Simulation summary

Crystal & Symmetry & System & Theory & Remark & Electron work function [eV] & expt. \\
\hline
La$_{3}$ZnO & Imma & (110) slab, outermost layer La, subsurface LaZn & r2SCAN+rVV10 & - & 3.10 & - \\
MoCr & Fd-3m & (311) surface, 5.4 Å film & mBEEF & - & 3.98 & - \\
Heusler Pd$_{2}$HfAl & Fm$\bar{3}$m & (100) slab, outermost layer HfAl, subsurface 2 Pd & r2SCAN & - & 3.89 & - \\
Sr2PdZn3Ga4 & P-4m2 & (001) surface, ending in Zn over 2 Ga & r2SCAN & - & 4.03 & - \\
Hf$_{2}$Ga & I4/mcm & (110) slab, outermost layer Hf, subsurface 2 Ga & r2SCAN & - & 3.44 & - \\
Mn$_{2}$Al$_{5}$ & P4/mbm & (210) slab & r2SCAN & - & 4.35 & - \\
MnAlSi & P4/nmm & (100) slab, 9.5 Å thick & MS-B86bl & - & 4.53 & - \\
(110)-oriented HoCu4Cd surface & No. 216 & terminated by a half-occupied layer of Cu over HoCu2Cd & r2SCAN & - & 4.21 & - \\
(210)-oriented Mn3AuN surface & No. 221 & - & r2SCAN & - & 3.86 & - \\
HfCuGe & Pnma & (001) slab, outermost layer Cu, subsurface Ge & r2SCAN & - & 4.54 & - \\
Ir4Co & I4/m & (110) surface, 12.6 Å film & HSE06 & doubtful & 5.08 & - \\
Hf4NiGa & P4/mcc & (201) surface & r2SCAN & - & 3.81 & - \\
NiPt2 & I4/mmm & (101) surface, ending in half a plane of Ni over Pt & r2SCAN & - & 4.85 & - \\
Ca$_{5}$Si$_{3}$ & P6$_{3}$/mcm & (10$\bar{1}$2) slab & r2SCAN & - & 3.13 & - \\
Sc$_{6}$Zr$_{2}$N & C2/c & (110) slab, outermost layer a half layer of Sc, subsurface Sc$_{2}$N & r2SCAN & - & 2.95 & - \\
(10-10)-oriented TbCo4B surface & No. 191 & terminated by CoB over 4 Co & r2SCAN & - & 5.09 & - \\
Pd & Fm-3m & (100) surface & r2SCAN & - & 5.05 & work function = 5.3 eV ((100) face, experiment quoted from Gay and co-workers) \\
V$_{2}$Mo$_{2}$Al$_{3}$ & R$\bar{3}$m & (0001) slab, 18.4 Å thick & SCAN+rVV10 & - & 4.47 & - \\
GdMnNi$_{2}$Cu$_{2}$ & Cmmm & (201) slab & r2SCAN & - & 3.73 & - \\
YPtAg2 & I4/mmm & (100) surface, 6.0 Å film & r2SCAN & - & 4.03 & - \\
Fe$_{4}$PtNi & Pmmm & (110) slab, 8.3 Å thick & PBEsol & - & 5.03 & - \\
PtSbS & P2$_{1}$3 & (110) slab, outermost layer S, subsurface Pt$_{2}$SbS & r2SCAN & - & 5.16 & - \\
quadruple perovskite PrCu3Ru4O12(211) surface & - & O-terminated, with PrRu (out of PrCuRu2), O, O and O beneath & r2SCAN & - & 4.31 & - \\
eta-carbide-type Ti$_{4}$Ir$_{2}$O & - & (111) slab, outermost layer 3 Ti, subsurface 3 Ir & r2SCAN & - & 2.94 & - \\
BaAu$_{2}$P$_{4}$ & Fddd & (013) slab, outermost layer P, subsurface P and BaAu$_{2}$ & r2SCAN & - & 4.28 & - \\
YFeRh4Ga2 & P4/mmm & (100) surface, ending in YRh2Ga over FeRh2Ga & r2SCAN & - & 3.70 & - \\
(110)-oriented TmNi4Au surface & No. 216 & terminated by 2 Ni over TmNi2Au & r2SCAN & - & 4.12 & - \\
Nb$_{3}$Ir & Pm$\bar{3}$n & (321) slab & r2SCAN & - & 3.86 & - \\
Ta4NiAl & P4/mcc & (001) surface, no spin & r2SCAN & - & 4.38 & - \\
YbPb$_{3}$ & - & (111) slab, thickness ≈ 8 Å & HISS & - & 3.72 & - \\
Heusler Co2TiAl & Fm-3m & (100) surface, ending in 2 Co over TiAl & r2SCAN & - & 4.35 & - \\
Y$_{6}$AsSe$_{5}$ & C2/m & (010) slab, 6.0 Å thick & GAM & - & 2.91 & - \\